Computed values

* Ag4Au2Ga [P-1]: r2SCAN V/N 17.2 Å^3/atom
* LiSn(PO4)(OH) [P-1]: r2SCAN V/N 11.9 Å^3/atom
* VWMo6 [P4/mmm]: r2SCAN V/N 15.4 Å^3/atom
* MoCr2AlC2 [P63/mmc]: r2SCAN+rVV10 V/N 11.4 Å^3/atom
* Mg5Si [P-62m]: r2SCAN V/N 20.7 Å^3/atom
* Ba2GeO3 [P63]: r2SCAN V/N 19.5 Å^3/atom
* defect chalcopyrite MnGa2Se4, under biaxial strain of -2.4% in the (001) plane: HSE06 V/N 25.0 Å^3/atom [experiment: unstrained MnGa2Se4 (I-4): volume 24.76 Å³/atom (diffraction)]
* PtS [P42/m], under biaxial strain of -2% in the (100) plane: PBEsol V/N 16.5 Å^3/atom [experiment: unstrained PtS (P42/mmc): volume 18.36 Å³/atom (diffraction)]